Computed values

We ran DFT-HSE06 on Cu3 O12 Sn4 Sr1 in Im-3 and found that its size of the largest magnetic moment inside any copper atomic sphere is 0.75 μ_B. When As2 Cr1 O8 Sr1 in C2/m is calculated with DFT-HSE06, the size of the largest magnetic moment inside any chromium atomic sphere is 1.71 μ_B. We ran DFT-HSE06 on Bi2 Ir1 Sc4 in I4/mcm and found that its size of the largest magnetic moment inside any scandium atomic sphere is 0.13 μ_B. When Cr1 F2 Fe1 O2 in Pmm2 is calculated with DFT-HSE06, the size of the largest magnetic moment inside any iron atomic sphere is 4.02 μ_B, the size of the largest magnetic moment inside any chromium atomic sphere is 2.45 μ_B, the size of the largest magnetic moment inside any oxygen atomic sphere is 0.21 μ_B and the size of the largest magnetic moment inside any fluorine atomic sphere is 0.15 μ_B. We ran DFT-HSE06 on BaNiF4 (barium nickel fluoride) in Cmc21 and found that its size of the largest magnetic moment inside any nickel atomic sphere is 1.74 μ_B. In the lab, it shows an ordered moment of 1.96 μB (for Ni, 4.2 K, powder neutron diffraction). When Fe3 O15 Sr5 W2 in I4/m is calculated with DFT-HSE06, the size of the largest magnetic moment inside any iron atomic sphere is 3.98 μ_B. When Br6 Mg2 V1 in P-31m is calculated with DFT-HSE06, the size of the largest magnetic moment inside any vanadium atomic sphere is 2.59 μ_B. We ran DFT-HSE06 on Mg30 Mn1 Ni1 O32 in P4/mmm and found that its size of the largest magnetic moment inside any manganese atomic sphere is 4.21 μ_B and its size of the largest magnetic moment inside any nickel atomic sphere is 1.71 μ_B.